Ionization energy
- At: 899 kJ/mol
- Rn: 1037 kJ/mol
- Fr: 393 kJ/mol
- Ra: 509 kJ/mol
- Ac: 519 kJ/mol
- Th: 609 kJ/mol